Calculated properties

Na4CdPt3O8 [C2/m, no. 12]
functional: r2SCAN
E above hull: 56 meV per atom
cohesive energy Ec: 4.01 eV/atom
mass density: 7.80 g/cm3
E_form (SOC): -1.193 eV/atom

A15 V3Ge [Pm-3n, no. 223]
functional: revTPSS
density of states N(E) averaged over approximately EF ± 0.2 eV: 1.514 states/eV per atom

ordered Cd0.75Zn0.25Te [P3m1, no. 156], hydrogen interstitial
functional: the study of a defect in HSE06 (with r2SCAN+rVV10's lattice and size correction)
EC − ED (HSE06): 0.66 eV
defect acceptor ionization energy EA − EV calculated with HSE06: 0.97 eV
depth of the deepest CTL from the closest band edge (HSE06 hybrid functional): 0.66 eV
H⁺ interstitial formation energy at the valence band edge with respect to gas-phase H2 (HSE06 hybrid functional): 1.16 eV

Ag2LiRhH6 [P-3m1]
functional: r2SCAN+D3(BJ)-ATM
reciprocal of the direction-averaged inverse hole effective mass: 0.506 m_e
max. Γ phonon freq. (computed cell): 1822 cm^-1

Ac2MnO2Se2 [P-1, no. 2], neutral interstitial oxygen, calculated in a cell of 28 atoms
functional: PBEsol
net spin magnetic moment per cell: 0.000 μ_B
maximum local spin moment: 3.865 μ_B

gadolinium orthoferrite [Pnma, no. 62]
functional: HSE06+D3
calculated Eg: 3.63 eV
measured: band gap 2.18 eV (powder, UV-vis diffuse reflectance)

InGaSb2(100) (P-4m2) [zincblende (110)] with an AlSb(110) (F-43m) overlayer, coincidence cell 2
functional: r2SCAN+rVV10
ideal work of adhesion: 1.35 J/m^2
shortest interatomic distance across the interface: 2.67 angstrom
interfacial dipole: -0.03 eV

IrGeP [Pmn21]
functional: r2SCAN shifted to the HSE06 gap
calculated excess of the optical onset over the energy gap: 0.64 eV
threshold energy for direct absorption of 10 per micrometer: 1.42 eV
optical absorption coefficient for vertical transitions at a wavelength of 589 nm: 17 per μm
ideal solar cell efficiency for a 0.5 μm thick absorber with direct absorption only: 8.7 %